First-principles data

| crystal | space group | case | experiment | theory | result |
|---|---|---|---|---|---|
| ZrSn3O8 | Immm | - | - | PET-OMAD-S (machine-learned potential) | average linear CTE at 300 K 3.963 ×10⁻⁶ K⁻¹; average Grüneisen parameter at 300 K 0.850; C_p at 300 K 230.4 J/(mol K); entropy S at T = 298.15 K 227.5 J/(mol K) |
| RhPd3 | I4/mmm | (100) surface, 5.8 Å film | - | PBEsol+DMFT | linear specific heat coefficient γ 32.308 mJ/(mol K²) |
| Ga3Cu2 | C2/c, #15 | - | - | DFT (r2SCAN) | convex hull distance ΔE_hull 58 meV/atom; cohesive energy of the solid 3.31 eV/atom; DOS at E_F 0.30 per eV per atom; bare electronic specific heat coefficient γ 3.55 mJ/(mol K²); theoretical density 7.48 g/cc |
| Zn2AuNi | I4/mmm, #139 | - | - | DFT (r2SCAN) | convex hull distance ΔE_hull 36 meV/atom; cohesive energy of the solid 2.96 eV/atom; DOS at E_F 0.32 per eV per atom; bare electronic specific heat coefficient γ 3.04 mJ/(mol K²); theoretical density 11.83 g/cc; heat of formation with spin-orbit effects included -0.222 eV/atom |
| hafnon (HfSiO4) | - | - | linear thermal expansion coefficient = 3.6 10⁻⁶/K (298 to 1573 K, XRD) | PET-OMAD-S (machine-learned potential) | lowest ω_opt(Γ) (< 0 if imaginary) 145.6 cm-1; average linear CTE at 300 K 2.641 ×10⁻⁶ K⁻¹; average Grüneisen parameter at 300 K 0.666; C_p at 300 K 101.58 J/(mol K); entropy S at T = 298.15 K 92.28 J/(mol K) |
| KRbSi2 | P23, #195 | - | - | r2SCAN, harmonic, at constant volume | harmonic vibrational heat capacity at 298 K calculated with r2SCAN 92.8 J/(mol K) |
| IrW3 | Pm-3n, #223 | - | - | PET-OMAD-S (machine-learned potential) | lowest ω_opt(Γ) (< 0 if imaginary) 81.18 cm-1; average linear CTE at 300 K 6.838 ×10⁻⁶ K⁻¹; average Grüneisen parameter at 300 K 2.514; C_p at 300 K 97.56 J/(mol K); entropy S at T = 298.15 K 154.28 J/(mol K) |
| In2CuRh4Ni | P4/mmm, #123 | - | - | DFT (r2SCAN) | convex hull distance ΔE_hull 58 meV/atom; cohesive energy of the solid 4.60 eV/atom; DOS at E_F 0.47 per eV per atom; bare electronic specific heat coefficient γ 8.88 mJ/(mol K²); theoretical density 10.86 g/cc |